Computed values

rhombohedral CsAuF6 [R-3], ε_biax = -3% in the (10-10) plane; r²SCAN; energy relative to the unstrained structure 3.779 meV atom⁻¹; avg. in-plane stress (+ = tension) -1.204 GPa
Sc4AlGeN2 [P-6m2]; r²SCAN; mean atoms-in-molecules (AIM) basin volume for Sc 10.5 Å3; mean atoms-in-molecules (AIM) basin volume for Al 28.6 Å3; mean atoms-in-molecules (AIM) basin volume for Ge 26.0 Å3; mean atoms-in-molecules (AIM) basin volume for N 14.5 Å3
BiTeO4 [C2]; r²SCAN with HSE06 band edges; p-type doping limit above the VBM 1.62 eV; n-type Fermi-level limit below the conduction band edge 1.50 eV
hexagonal GeP [P-6m2]; r²SCAN+D3(BJ); volume per atom 17.0 Å³/atom; vs expt.: GeP (C2/m): volume 20.75 Å³/atom (90 K, diffraction)
tetragonal Mg3Pd20Si6 [I4/mmm]; r²SCAN; bulk modulus K 145 GPa
orthorhombic Ag3SbS4 [Pmn21]; r²SCAN+rVV10; volume per atom 23.7 Å³/atom
tetragonal Ir8Ni [I4/mmm], ε_biax = +2% in the (110) plane; OFR2; D(E) averaged from about 0.2 eV below to about 0.2 eV above EF 1.171 states/eV per atom
monoclinic Rb3SrCe2S6 [C2/m]; r²SCAN+rVV10; orbital-resolved DOS at EF for Sr 4d (eV⁻¹ per Sr atom) 0.010; orbital-resolved DOS at EF for Ce 5d (eV⁻¹ per Ce atom) 0.003; orbital-resolved DOS at EF for Ce 4f (eV⁻¹ per Ce atom) 5.37; orbital-resolved DOS at EF for S 3p (eV⁻¹ per S atom) 0.004
SrS(100) [Fm-3m] covered by HgF2(100) [Fm-3m]; r²SCAN+rVV10 with HSE06 band edges; valence-band edge of HgF2 above that of SrS -1.67 eV; conduction-band edge of HgF2 above that of SrS -2.61 eV
tetragonal NbP [I41md]; time-dependent r²SCAN; position of the main maximum of −Im(1/ε) in TD-DFT 21.8 eV
rhombohedral Ti2Mo2Tc [R-3m]; r²SCAN; average energy of a set of vacancies 3.39 eV
orthorhombic Mg2In3 [Cmmm], (0 1 0) face, slab: large; r²SCAN; Ead of Cl using r²SCAN -0.92 eV
orthorhombic BiIn2SbO8 [Cmmm]; HSE06; calculated band gap Eg 1.33 eV
Li4RhSbO6 [C2], at 300 K; r²SCAN; frequency at which the normalised accumulated lattice thermal conductivity for 100 nm crystallites reaches 50% 83 cm-1; frequency at which the normalised accumulated lattice thermal conductivity for 100 nm crystallites reaches 90% 259 cm-1
monoclinic ordered Al0.25In0.75Se2 [Cm]; r²SCAN+D3(BJ); enthalpy of formation -0.56 eV atom⁻¹
Ca2Ni3ZnGe4 [P-4m2]; r²SCAN; ρ × λ (worst axis) 19.5 ×10⁻¹⁶ Ω m²
tetragonal Fr2YbF4 [I4/mmm]; r²SCAN; ytterbium site moment 0.14 μ_B
tetragonal ordered Hf0.5Zr0.5TaSi [I4mm]; PBEsol; lowest q = 0 optical phonon frequency ν_opt (minus sign if imaginary) 109.2 cm-1
hexagonal NbC [P-6m2]; SCAN; volume per atom 11.7 Å³/atom; vs expt.: NbC (Fm-3m): volume 11.16 Å³/atom (diffraction)
trigonal LiSbTeO6 [P-31c]; r²SCAN; density 5.32 g/cm^3; ΔE vs. competing phases 0 meV atom⁻¹; cohesive energy per atom 4.05 eV atom⁻¹
Zr4P2Se3S [Pm]; LDA (remark: doubtful: it includes the strain energy of another functional's geometry); mixing enthalpy with respect to R-3m Zr2PS2 and R-3m Zr2PSe2 0.779 meV atom⁻¹
rhombohedral Er2Fe17C3 [R-3m]; r²SCAN; μ_Er (excl. 4f moments) -0.11 μ_B; μ_C (excl. 4f moments) -0.13 μ_B
monoclinic AuCuZn4 [C2/m]; PET-OMat-S (machine-learned potential) (remark: without LO-TO splitting); ω_max(Γ) 196 cm-1
orthorhombic TiTaCo5Pt [Pmm2]; r²SCAN; volume per atom 12.1 Å³/atom
ZrFe3Si2 [C2/m]; r²SCAN; orbital-resolved DOS at EF for Zr 4d (eV⁻¹ per Zr atom) 0.52; orbital-resolved DOS at EF for Fe 3d (eV⁻¹ per Fe atom) 0.44; orbital-resolved DOS at EF for Si 3p (eV⁻¹ per Si atom) 0.16
F-43m TaRuSb(110) on Pn-3m Cu2O(110); r²SCAN+rVV10 with HSE06 band edges; valence-band edge of TaRuSb above that of Cu2O 1.17 eV; conduction-band edge of TaRuSb above that of Cu2O 0.47 eV
cubic Sc6Ni16Ge7 [Fm-3m]; r²SCAN (remark: metallic, and in good metals electrons carry most of the heat); bulk/shear modulus ratio 2.12; longitudinal wave velocity 5.97 km/s; transverse acoustic velocity 3.21 km/s; Debye-averaged speed of sound 3.59 km/s; ΘD 451 K; κ_min 1.2 W/(m K)
corundum (Al2O3), vacancy-carbon pair (V_Al–C_Al); HSE06 (remark: the host may rearrange around C_Al–v_Al(-7); C_Al–v_Al(-7) may not be converged); magnetic moment (q = -7) 1 μ_B
GeBiS [C2/m]; rev-vdW-DF2; volume per atom 27.0 Å³/atom
Ca2RuAuN [P4/mmm]; r²SCAN; Re(ε) at 633 nm -6.2; optical dielectric constant (imaginary part, 633 nm) 10
monoclinic Ca2Pd6Ga [C2/m]; HSE06; calculated band gap Eg 0.00 eV
Ga4AlP2Sb3 [R3m]; r²SCAN+rVV10; D(E) averaged from about 0.2 eV below to about 0.2 eV above EF 0.024 states/eV per atom